First-principles data

According to r2SCAN meta-GGA, cubic Zr6Zn6N (Fd-3m, cubic) has a ħω_p of 1.91 eV, an rms electron group velocity at EF of 1.82 ×10⁵ m/s, a ρλ of 27.0 ×10⁻¹⁶ Ω m² and a degree of spin polarization of the current of 42 %. According to HSE06+SOC, monoclinic Sr6Se5 (C2/m, monoclinic) has a thermopower S (undoped, best-conducting direction, 600 K) of -422 μV K⁻¹, a thermopower S (undoped, best-conducting direction, 900 K) of -324 μV K⁻¹, a thermoelectric power of the undoped crystal along its second-best conducting axis at 600 K of -550 μV K⁻¹, a thermoelectric power of the undoped crystal along its second-best conducting axis at 900 K of -403 μV K⁻¹, a thermopower S at 600 K (undoped, direction of third-highest electrical conductivity) of -529 μV K⁻¹ and a thermopower S at 900 K (undoped, direction of third-highest electrical conductivity) of -370 μV K⁻¹. According to r2SCAN meta-GGA, monoclinic Na2AsS2 (C2/m, monoclinic) has a free-carrier plasma energy without interband screening of 2.01 eV, a minimum unscreened ħω_p over polarizations of 0.12 eV, a ħω of the lowest plasmon of 2.31 eV, a width of the transparent window on the high-energy side of the plasmon of 0.35 eV, a solar absorptance of an opaque sample of 66 % and a fraction of daylight transmitted by a 10-nm-thick film of 94 %. According to r2SCAN meta-GGA, CoNiPd2 (P4/mmm) has a ħω_p of 6.66 eV, an rms electron group velocity at EF of 4.19 ×10⁵ m/s, a ρλ of 6.26 ×10⁻¹⁶ Ω m², an ωp,min of 6.38 eV, a max. plasma freq. of 6.80 eV and a ρ0λ along the best axis of 5.86 ×10⁻¹⁶ Ω m². According to HSE06+SOC, free carriers (electrons) in trigonal Ba3MgSi2O8 (P-3, trigonal) has a (PF/τ)_max (300 K) of 12 ×10¹⁰ W/(m K² s), a (PF/τ)_max (600 K) of 30 ×10¹⁰ W/(m K² s) and a (PF/τ)_max (900 K) of 39 ×10¹⁰ W/(m K² s). At the r2SCAN meta-GGA level, monoclinic Ca2GaGeN (P21/m, monoclinic) shows a shear modulus of 43 GPa and a Young's modulus of elasticity of 104 GPa. According to HSE06 hybrid DFT, tetragonal HgZn3Te4 (I-42m, tetragonal) has a theoretical direct band gap of 1.63 eV and a theoretical SOC-corrected band gap of 1.33 eV. At the r2SCAN meta-GGA level, trigonal Rb2PbF6 (P-3m1, trigonal) shows an in-plane (ab) hole effective mass of 8.3 mₑ and a hole effective mass along [001] of 17 mₑ. According to r2SCAN meta-GGA, Ba2GeO4 (P21/c) has an atomic volume of 19.7 Å³ per atom. According to r2SCAN meta-GGA, a (10-10)-oriented surface of AlB2-type ScB2 (half a layer of Sc termination above B) has a surface energy of 3.26 J/m2. At the r2SCAN meta-GGA level, orthorhombic Y2AgGe3 (Fmmm, orthorhombic) shows an Y 4d projected DOS at the Fermi level (states/eV per Y atom) of 0.49, an Ag 4d projected DOS at the Fermi level (states/eV per Ag atom) of 0.046, a Ge 4s projected DOS at the Fermi level (states/eV per Ge atom) of 0.024 and a Ge 4p projected DOS at the Fermi level (states/eV per Ge atom) of 0.10. According to r2SCAN meta-GGA, tetragonal Ba2Ag4Sn3Ge (P-4m2, tetragonal) has an imaginary part of the interband dielectric function at 0.5 eV of 60, an imaginary part of the interband dielectric function at 0.75 eV of 33, an imaginary part of the interband dielectric function at 1 eV of 28, an imaginary part of the interband dielectric function at 1.25 eV of 16, an imaginary part of the interband dielectric function at 1.5 eV of 14 and an imaginary part of the interband dielectric function at 2 eV of 7.5. At the a Pourbaix diagram (r2SCAN, with tabulated energies of ions and oxides) level, RbOs2O6 β-pyrochlore (pH: 7) shows a ΔG_pbx (pH 7, 1.23 V) of 0.18 eV/atom, a fraction of atoms, not counting oxygen and hydrogen, that pass into solution or the gas phase at pH 7 and a potential of 1.23 V of 100 % and a volume of oxygen-bearing solid decomposition products relative to the original volume at 1.23 V and pH 7 of 0.0. At the r2SCAN meta-GGA level, tetragonal YMg4Pd5 (P4/mmm, tetragonal) shows a CIELAB lightness L* of 84, a color coordinate a* of -1, a b* coordinate in CIELAB colour space of 10 and a C*ab of 10. At the HSE06+SOC level, electrons in Y4Te3Se2S2 (C2/m) shows a (PF/τ)_max (300 K) of 27 ×10¹⁰ W/(m K² s), a (PF/τ)_max (600 K) of 53 ×10¹⁰ W/(m K² s) and a (PF/τ)_max (900 K) of 69 ×10¹⁰ W/(m K² s). According to r2SCAN meta-GGA, hexagonal YbNi2H6 (P6/mmm, hexagonal) has an Yb-projected spin moment magnitude from a calculation with spin-orbit coupling of 0.24 μ_B.